## AlInK₂S₄ (No. 82)
r²SCAN results
E_f: -1.30 eV per atom

## yttrium vanadate (YVO₄) (No. 141)
PET-OMAD-S (machine-learned potential) results
single-crystal elastic constant C44: 43.22 GPa
maximum zone-centre phonon frequency ω_max of the modelled cell: 888.7 cm^-1
Voigt-Reuss-Hill Poisson ratio ν_VRH: 0.335
longitudinal wave speed c_L in a polycrystal: 6.814 km/s
transverse sound velocity v_t of the polycrystalline aggregate: 3.397 km/s
Debye temperature from elastic constants: 480.9 K
experiment: C44 48.2 GPa (zircon, 300 K, ultrasonic); YVO4 (I41/amd): Poisson's ratio 0.33 (single crystal, Nd-doped)

## MoMn₂O₄ (No. 227)
r²SCAN results
calculated density: 5.38 g/cc
E_hull (compound itself excluded from the hull): 193 meV/atom
E_coh: 5.18 eV per atom

## Ge3Si3N8 (Pm)
r²SCAN results
mean nearest-neighbour (NN) distance of germanium for a coordination number of 4: 1.827 Å

## niobium metal (Nb) (No. 229), at 8 GPa
vdW-DF-cx results
atomic volume: 17.0 Å³/atom
experiment: Nb (Im-3m) at ambient pressure: volume 17.98 Å³/atom (diffraction)

## C₃Se₂Cl₄ (No. 11)
r²SCAN+rVV10 results
net magnetic moment μ: 0.00 μB/atom

## manganese monoarsenide (MnAs) (No. 156)
r²SCAN results
calculated density: 5.75 g/cc
E_coh: 3.40 eV per atom
electronic density of states at the Fermi level N(E_F): 0.342 per eV per atom
experiment: MnAs (hexagonal, P63/mmc): density 6.2 g/cm³ (X-ray diffraction)

## SnTaSe₄ (No. 10), atomically thin sheet, 1 layer
LDA results
remark: doubtful: it includes the strain energy of another functional's geometry
cleavage energy E_cl: 0.36 J/m²

## KH₂N (No. 138), (100) surface plane, 12.4 Å film
r²SCAN results
surface energy per unit area: 0.14 J/m²

## TiZrN₂ (No. 166)
r²SCAN results
rigidity modulus: 167 GPa
Young modulus: 415 GPa

## TiCuKTe₃ (No. 63), wavelength: 633, thickness: 10
r²SCAN+rVV10 results
solar absorptance α_s (flat surface): 63 %
daylight transmittance at a film thickness of 10 nm: 61 %
width of the spectral range with hyperbolic behavior: 0.00 eV
polarization-dependent reflectance difference (633 nm): 30 points

## CoCs₄Ge₂O₇ (No. 2)
r²SCAN results
net magnetic moment μ: 0.21 μB/atom

## BaNaAs (No. 216)
r²SCAN+rVV10 results
calculated density: 3.77 g/cc
E_hull (compound itself excluded from the hull): 68 meV/atom
E_coh: 3.15 eV per atom

## rock salt strontium sulphide (No. 225), +0.5% uniaxial strain along [001]
optB86b-vdW results
remark: doubtful
electron effective mass m*: 0.41 m0

## GaZn₂SbSe₂ (No. 156)
r²SCAN+rVV10 results
net magnetic moment μ: 0.00 μB/atom

## K3Au5Pb (Imma)
r²SCAN results
E_f: -0.36 eV per atom